Calculated properties

Calculations on Rb2TlTeS (P21/m) with r2SCAN+rVV10 yield a permittivity at 633 nm (ε1) of 4.7 and a permittivity at 633 nm (ε2) of 1.1. With WC, we obtain for Bi6O8Se (R-3) a mean electron mass of 0.49 m_e. With r2SCAN+rVV10, we obtain for monoclinic Ti(SO4)2 (#12) an energy above hull of 106 meV/atom, a cohesive energy of 4.89 eV/atom and a density of 2.88 g/cm³. With r2SCAN+rVV10, we obtain for orthorhombic Rb2KGaAs2 (#72) a field gradient Vzz (As) of -16.2 ×10²¹ V/m², a field gradient's asymmetry (As) of 0.24, a quadrupole coupling size (As) of 122 MHz and a highest NQR line (As) of 61.4 MHz. With r2SCAN, we obtain for tetragonal Zn4O3S (#121) (at 4 GPa) a lowest optical phonon at the zone centre (negative if imaginary) of 110.6 cm⁻¹, a mean electronic relative permittivity of 4.861 and a long-wavelength refractive index (mean over directions) of 2.205. Calculations on monoclinic CrNb2Se4 (#12) with r2SCAN (remark: metallic, and in good metals electrons carry most of the heat) yield a bulk over shear modulus of 1.65, a longitudinal sound speed of 4.69 km/s, a transverse sound speed of 2.71 km/s, a mean sound speed of 3.01 km/s, a Debye temperature of 331 K and a minimum lattice thermal conductivity of 0.77 W/(m K). Experimentally, NaClO3 (P213) has a shear modulus of 13.56 GPa (cubic, 298 K, Hill average of single-crystal constants, resonance), a Poisson's ratio of 0.271 (cubic, 298 K, Hill average of single-crystal constants, ultrasonic pulse), a C11 of 48.9 GPa (single crystal, 299 K) and a C12 of 14.2 GPa (cubic, single crystal, 298 K). With RPBE, we obtain for NaClO3 (P213) an isotropic shear modulus of 9.66 GPa, an isotropic Young's modulus of 24.4 GPa, an isotropic Poisson's ratio of 0.264, an elastic constant C11 of 30.4 GPa, an elastic constant C12 of 10.7 GPa and an elastic constant C13 of 10.7 GPa. Calculations on monoclinic ordered AgBSe0.5S1.5 (#5) with r2SCAN shifted to the HSE06 gap yield a refractive index at 589 nm (at 6° from a) of 2.71, a refractive index at 589 nm (along b) of 2.82 and a refractive index at 589 nm (nearly perpendicular to the ab plane) of 2.94. Calculations on Mg6(NO3)(OH)7F4 (P21) with HSE06 yield a calculated least direct gap of 3.45 eV. Calculations on V2Fe2Co2GaAl (P-4m2) with r2SCAN yield a resistivity times mean free path along worst axis of 21.8 ×10⁻¹⁶ Ω m². As measured, ZrTiF6 (Fm-3m) has a volume of 17.29 Å³/atom (diffraction). Calculations on ZrTiF6 (Fm-3m) with r2SCAN+U yield a volume of 18 Å³/atom. With HSE06, we obtain for orthorhombic CsPrCdSe3 (#63) (remark: 4f levels left out) a calculated least direct gap of 2.95 eV. Calculations on monoclinic Pd2Ag3 (#12) with r2SCAN yield a volume of 16 Å³/atom. With r2SCAN+rVV10, we obtain for monoclinic Rb2ReCl4F2 (#12) a volume of 23 Å³/atom. With WC, we obtain for tetragonal CuIn2AsSe2 (#119) (under biaxial strain of +3% in the (001) plane) a lowest optical phonon at the zone centre (negative if imaginary) of 41.36 cm⁻¹. Calculations on SrAgAuSnS4 (C2) with PBEsol yield a bulk modulus of 36 GPa. Calculations on CsLi7(P2O7)2 (P-1) with r2SCAN yield a mean Bader charge (Cs) of 0.91 e, a mean Bader charge (Li) of 0.91 e, a mean Bader charge (P) of 3.87 e and a mean Bader charge (O) of -1.62 e. With HSE06, we obtain for cubic BaAuGa(001) surface (#198) (t_film = 10.4 Å) a work function of 2.7 eV. Calculations on orthorhombic NbGe5 (#63) with r2SCAN yield an energy of formation of 0.0 eV/atom. Calculations on Ta2NiZn3 (P63/mmc) with r2SCAN yield a states at the Fermi level of 0.62 per eV per atom. With r2SCAN, we obtain for monoclinic Pd3Ag2Au4 (#12) a field gradient Vzz (Ag) of 0.74 ×10²¹ V/m². With MACE-MPA-0 (machine-learned potential), we obtain for monoclinic Sr2PbC3O9 (#5) a highest zone-centre vibration of the computed cell of 1432 cm⁻¹. Calculations on monoclinic Na2LaBiSe4 (#10) with MACE-MPA-0 (machine-learned potential) yield a lowest optical phonon at the zone centre (negative if imaginary) of 39.41 cm⁻¹. Calculations on monoclinic ZrTi2Ni3PdAs4 (#6) with r2SCAN yield a states at the Fermi level per eV per atom of its element (Zr 4d) of 0.18, a states at the Fermi level per eV per atom of its element (Ti 3d) of 0.36, a states at the Fermi level per eV per atom of its element (Ni 3d) of 0.16, a states at the Fermi level per eV per atom of its element (Pd 4d) of 0.065, a states at the Fermi level per eV per atom of its element (As 4s) of 0.003 and a states at the Fermi level per eV per atom of its element (As 4p) of 0.063. Calculations on tetragonal SrCu2As2 (#129) with r2SCAN yield an interband ε2 (0.5 eV) of 49, an interband ε2 (0.75 eV) of 27, an interband ε2 (1 eV) of 13, an interband ε2 (1.25 eV) of 6.0, an interband ε2 (1.5 eV) of 4.3 and an interband ε2 (2 eV) of 3.5. Calculations on NbPdPt6 (Fmmm) with r2SCAN yield a plasma frequency of 3.93 eV, a rms Fermi velocity of 3.87 ×10⁵ m/s, a resistivity times mean free path of 14.1 ×10⁻¹⁶ Ω m², a lowest plasma frequency of 3.20 eV, a highest plasma frequency of 4.99 eV and a resistivity times mean free path along best axis of 10.2 ×10⁻¹⁶ Ω m². Calculations on interstitial O in Mg2HfO4 (C2/m) (in the growth that favours it most) with r2SCAN with HSE06 band edges (remark: further charges may be stable) yield a formation energy with Fermi level in mid gap of 1.68 eV. With r2SCAN+rVV10, we obtain for triclinic C10H9BrN4OS (#2) a nearest neighbours (C–S) of 1.68 Å and a nearest neighbours (C–Br) of 1.90 Å. Calculations on dietzeite (Ca2CrO4(IO3)2·H2O) with r2SCAN yield a nearest neighbours (H–O) of 0.97 Å, a nearest neighbours (Cr–O) of 1.62 Å, a nearest neighbours (I–O) of 1.80 Å and a nearest neighbours (Ca–O) of 2.31 Å. With r2SCAN, we obtain for Ba2Mg12Ga7 (P-3) a shear modulus of 12.2 GPa, a Young's modulus of 33.4 GPa, a Poisson ratio of 0.37, a density of 3.58 g/cm³, a hydrostatic bulk modulus of 42.9 GPa and a universal anisotropy index of 13. With r2SCAN, we obtain for tetragonal LaHfTiIr2 (#119) an interband ε2 (0.5 eV) of 59, an interband ε2 (0.75 eV) of 30, an interband ε2 (1 eV) of 25, an interband ε2 (1.25 eV) of 22, an interband ε2 (1.5 eV) of 25 and an interband ε2 (2 eV) of 20. Calculations on tetragonal LiY4Se5 (#87) with r2SCAN yield a resistivity times mean free path along worst axis of 27.3 ×10⁻¹⁶ Ω m².